Calculated properties

r²SCAN gives orthorhombic SmNi4Si (Cmmm) (remark: metallic, and in good metals electrons carry most of the heat) an electronic contribution to the thermal conductivity at 300 K (Wiedemann–Franz law) of 43 W/(m K), a Pugh's ductility index (B/G) of 2.27, a P-wave velocity V_P of 5.56 km/s, a transverse acoustic velocity of 2.93 km/s, an average elastic wave velocity v_m of 3.28 km/s, a Debye temperature (Θ_D) of 409 K and an amorphous limit of the lattice thermal conductivity of 1.1 W/(m K). r²SCAN predicts that hexagonal VNiAs (P-62m) (remark: metallic, and in good metals electrons carry most of the heat) has an electronic thermal conductivity at 300 K from the Wiedemann–Franz law (PBEsol) of 9.9 W/(m K), a Pugh's ductility index (B/G) of 2.03, a P-wave velocity V_P of 5.79 km/s, a transverse acoustic velocity of 3.16 km/s, an average elastic wave velocity v_m of 3.52 km/s, a Debye temperature (Θ_D) of 443 K and an amorphous limit of the lattice thermal conductivity of 1.2 W/(m K). r²SCAN gives Ti2InGa (P4/mmm) (remark: metallic, and in good metals electrons carry most of the heat) an electronic contribution to the thermal conductivity at 300 K (Wiedemann–Franz law) of 43 W/(m K), a Pugh's ductility index (B/G) of 1.69, a P-wave velocity V_P of 5.53 km/s, a transverse acoustic velocity of 3.18 km/s, an average elastic wave velocity v_m of 3.53 km/s, a Debye temperature (Θ_D) of 407 K and an amorphous limit of the lattice thermal conductivity of 0.99 W/(m K). r²SCAN predicts that rhombohedral Sr2Pt3Sn (R-3m) (remark: metallic, and in good metals electrons carry most of the heat) has an electronic contribution to the thermal conductivity at 300 K (Wiedemann–Franz law) of 36 W/(m K), a Pugh's ductility index (B/G) of 2.64, a P-wave velocity V_P of 3.74 km/s, a transverse acoustic velocity of 1.88 km/s, an average elastic wave velocity v_m of 2.10 km/s, a Debye temperature (Θ_D) of 225 K and an amorphous limit of the lattice thermal conductivity of 0.54 W/(m K). r²SCAN predicts that tetragonal Ir2WGa (P4/mmm) (remark: metallic, and in good metals electrons carry most of the heat) has an electronic contribution to the thermal conductivity at 300 K (Wiedemann–Franz law) of 76 W/(m K), a Pugh's ductility index (B/G) of 2.13, a P-wave velocity V_P of 5.07 km/s, a transverse acoustic velocity of 2.72 km/s, an average elastic wave velocity v_m of 3.04 km/s, a Debye temperature (Θ_D) of 373 K and an amorphous limit of the lattice thermal conductivity of 0.99 W/(m K). Measurements on PdTe2 (P-3m1) find a Debye temperature of 202 K (trigonal CdI2 type, single crystal, calorimetric, thermal relaxation calorimetry). r²SCAN+rVV10 gives merenskyite (palladium ditelluride) (remark: metallic, and in good metals electrons carry most of the heat) a charge-carrier thermal conductivity LσT at 300 K calculated with r²SCAN of 31 W/(m K), a Pugh's ductility index (B/G) of 2.38, a P-wave velocity V_P of 3.47 km/s, a transverse acoustic velocity of 1.80 km/s, an average elastic wave velocity v_m of 2.02 km/s, a Debye temperature (Θ_D) of 207 K and an amorphous limit of the lattice thermal conductivity of 0.47 W/(m K). r²SCAN predicts that hexagonal TiNbGa (P6_3/mmc) (remark: metallic, and in good metals electrons carry most of the heat) has an electronic contribution to the thermal conductivity at 300 K (Wiedemann–Franz law) of 27 W/(m K), a Pugh's ductility index (B/G) of 1.77, a P-wave velocity V_P of 6.14 km/s, a transverse acoustic velocity of 3.49 km/s, an average elastic wave velocity v_m of 3.87 km/s, a Debye temperature (Θ_D) of 455 K and an amorphous limit of the lattice thermal conductivity of 1.1 W/(m K). r²SCAN+rVV10 predicts that monoclinic GeAsTe3 (P2_1/m) (temp. 300 K) (remark: metallic, and in good metals electrons carry most of the heat; the lattice part leaves out scattering by electrons, so may be too high) has a charge-carrier thermal conductivity LσT at 300 K calculated with r²SCAN of 5.2 W/(m K), a κ_L along a of 0.46 W/(m K), a lattice contribution to the b-axis thermal conductivity of 1.1 W/(m K) and a κ_L along c of 0.66 W/(m K). r²SCAN predicts that hexagonal HfPdGa (P-62c) (remark: metallic, and in good metals electrons carry most of the heat) has an electronic contribution to the thermal conductivity at 300 K (Wiedemann–Franz law) of 3.4 W/(m K), a Pugh's ductility index (B/G) of 2.17, a P-wave velocity V_P of 4.71 km/s, a transverse acoustic velocity of 2.52 km/s, an average elastic wave velocity v_m of 2.81 km/s, a Debye temperature (Θ_D) of 325 K and an amorphous limit of the lattice thermal conductivity of 0.82 W/(m K). r²SCAN predicts that tetragonal Sc4AsS3 (I4/mmm) (remark: metallic, and in good metals electrons carry most of the heat) has an electronic contribution to the thermal conductivity at 300 K (Wiedemann–Franz law) of 27 W/(m K), a Pugh's ductility index (B/G) of 1.65, a P-wave velocity V_P of 6.80 km/s, a transverse acoustic velocity of 3.94 km/s, an average elastic wave velocity v_m of 4.37 km/s, a Debye temperature (Θ_D) of 493 K and an amorphous limit of the lattice thermal conductivity of 1.2 W/(m K).